First-principles data

hybrid DFT (HSE06) run on Sc3MoO6 (space group R-3) finished: calculated bandgap = 3.02 eV
rVV10 run on monoclinic Mo4VSTe9 (space group Cm, No. 8) finished: calculated bandgap = 0.00 eV
DFT-LDA run on monoclinic Zr2Co2FeNi (space group C2/m, No. 12) finished: calculated bandgap = 0.00 eV
hybrid DFT (HSE06) run on monoclinic Cd(NH3)2F2 (space group C2/m, No. 12) finished: calculated bandgap = 5.30 eV
DFT (r2SCAN) run on trigonal LaCu2P2 (space group P-3m1, No. 164) finished: calculated bandgap = 0.00 eV
hybrid DFT (HSE06) run on ScHO (space group P21/c) finished: calculated bandgap = 4.73 eV
hybrid DFT (HSE06) run on NiAs-type MgTe (space group P63/mmc, No. 194) finished: calculated bandgap = 1.51 eV; vs experiment: MgTe (F-43m): band gap 3.6 eV
hybrid DFT (HSE06) run on cubic HfCoRuIn (space group F-43m, No. 216) finished: calculated bandgap = 0.00 eV
GW (G0W0 from PBE) run on trigonal LaYO3 (space group P3m1, No. 156) finished: calculated bandgap = 5.91 eV
DFT (PBEsol) run on CdHgZn2Te4 (space group Aem2), Cm order with 62% unlike pairs finished: calculated bandgap = 0.44 eV
DFT (r2SCAN) run on orthorhombic Gd2ZrO5 (space group Cmcm, No. 63), (001) facet, film 5.4 angstroms in thickness finished: calculated bandgap = 2.79 eV
hybrid DFT (HSE06) run on orthorhombic HfRh5 (space group Cmmm, No. 65) finished: calculated bandgap = 0.00 eV
hybrid DFT (HSE06) run on orthorhombic Zr3Mg (space group Pmmm, No. 47), using the Zr3Zn cell parameters finished: calculated bandgap = 0.00 eV
DFT (r2SCAN) run on cubic BaIn2O4 (space group Fd-3m, No. 227) finished: calculated bandgap = 2.14 eV; vs experiment: BaIn2O4 (monoclinic, P21/c): band gap 2.8 eV (powder, diffuse reflectance)
hybrid DFT (HSE06) run on orthorhombic CeCuH4 (space group Ama2, No. 40) finished: calculated bandgap = 0.00 eV
DD-RSH-CAM run on C38H22 (space group P21/c), at 2 GPa finished: calculated bandgap = 2.45 eV
hybrid DFT (HSE06) run on orthorhombic CdV2O(PO4)2 (space group Pnma, No. 62) finished: calculated bandgap = 2.61 eV
DD-r2SCANH run on C10H10O4S2 (space group P-1) finished: calculated bandgap = 5.37 eV
hybrid DFT (HSE06) run on triclinic VO2 (space group P-1, No. 2) (remark: doubtful) finished: calculated bandgap = 1.74 eV; vs experiment: band gap 0.6 eV (infrared micro-reflectance and micro-ellipsometry)
r2SCAN+rVV10 run on orthorhombic CdSb (space group Pbca, No. 61) finished: calculated bandgap = 0.33 eV; vs experiment: band gap 0.45 eV (298 K)
HSEsol+SOC run on trigonal Pd3InCu2 (space group P-3m1, No. 164) finished: calculated bandgap = 0.00 eV
hybrid DFT (HSE06) run on Cs3RbMg2Pb2 (space group Pm) finished: calculated bandgap = 0.32 eV
hybrid DFT (HSE06) run on RaZn2O3 (space group I4/mmm) finished: calculated bandgap = 2.63 eV
DFT (PBEsol) run on trigonal CaPbTeO6 (space group P312, No. 149) finished: calculated bandgap = 1.72 eV